Laboratory data

## FeSi (cubic B20, P213, Z = 4, X-ray diffraction)
Experimental results
unit cell volume: 90.82 Å³, or 11.35 Å³ per atom